KTaP2 (I-42d); WC; theoretical band gap 0.71 eV
LaInSe2 (Amm2); r2SCAN+rVV10; theoretical band gap 0.17 eV
GaAlN2 (Pmm2); DD-r2SCANH; theoretical band gap 4.61 eV
Ti5VFe4 (P4/mmm); DFT (r2SCAN); theoretical band gap 0.00 eV
Ge4SnS3Te2 (R3m); rev-vdW-DF2; theoretical band gap 0.46 eV
Cu5ZnPt2O8 (Immm); r2SCANh; theoretical band gap 1.35 eV
Mg4Zn3O7 (I4/mmm); hybrid DFT (HSE06); theoretical band gap 3.67 eV
AsOF (P21), ε_biax = -1% in the (010) plane; PBEsol+D3(BJ); theoretical band gap 3.65 eV
RbPbP (P3m1); hybrid DFT (HSE06); theoretical band gap 0.89 eV
CoInTiSe3 (P21/m); hybrid DFT (HSE06); theoretical band gap 1.00 eV
Tl4TeCl2 (I-42d); hybrid DFT (HSE06); theoretical band gap 1.49 eV
BaGd2NiO5 (Immm); hybrid DFT (HSE06); theoretical band gap 3.59 eV
Zr5NbN6 (P-6m2); MS-PBEl; theoretical band gap 0.00 eV
LuTa3O9 (Pnma); hybrid DFT (HSE06); theoretical band gap 4.29 eV
Ni2GeO4 (Fd-3m), +1% biaxial strain in the (001) plane; PBEsol0; theoretical band gap 4.47 eV
Sc3GaN4 (P-43m); DFT (r2SCAN); theoretical band gap 2.42 eV
TiV2Se4 (Fdd2); DFT (r2SCAN); theoretical band gap 0.44 eV
Cu4AuSb (F-43m); DFT (r2SCAN); theoretical band gap 0.00 eV
Tb2RuB6 (Pbam); DFT (r2SCAN) (remark: 4f levels left out); theoretical band gap 0.00 eV
Cu3Co9O16 (P-4m2); r2SCAN+U; theoretical band gap 1.06 eV
Sr3Ac2UP6 (C2/m); r2SCAN+rVV10; theoretical band gap 0.73 eV
ZrNb6Cl18 (R-3); hybrid DFT (HSE06); theoretical band gap 1.26 eV
Zn2CoO4 (P4122); hybrid DFT (HSE06); theoretical band gap 2.31 eV
Sc4Ag2CuAl (R-3m); optB86b-vdW; theoretical band gap 0.00 eV
K3BSb2 (C2/c), in the K3BAs2 lattice; TASK; theoretical band gap 2.06 eV
Hf4IrTl (P4/mmm); vdW-DF-cx; theoretical band gap 0.00 eV
CoPt3Ni2Si3 (Imm2), uniaxial ε_[001] = +1.5%, ε_⊥ = 0; HISS; theoretical band gap 0.00 eV
LiSr2Pd4As3 (P-4m2); DFT (r2SCAN); theoretical band gap 0.00 eV
rhombohedral Bi2Te3, uniaxially strained by -3.6% along [1-100]; rVV10; theoretical band gap 0.25 eV [measured: unstrained Bi2Te3 (rhombohedral tetradymite, R-3m): band gap 0.17 eV]
rhombohedral LaAlO3 (R-3c); GW (G0W0 from r2SCAN); theoretical band gap 6.05 eV [measured: band gap 5.5 eV (rhombohedral perovskite, single crystal, 300 K, VUV optical absorption)]
LiPb2GaBr6 (R3); r2SCAN+rVV10; theoretical band gap 2.72 eV
Mg2Bi2AsP (C2); RS-DDH; theoretical band gap 0.61 eV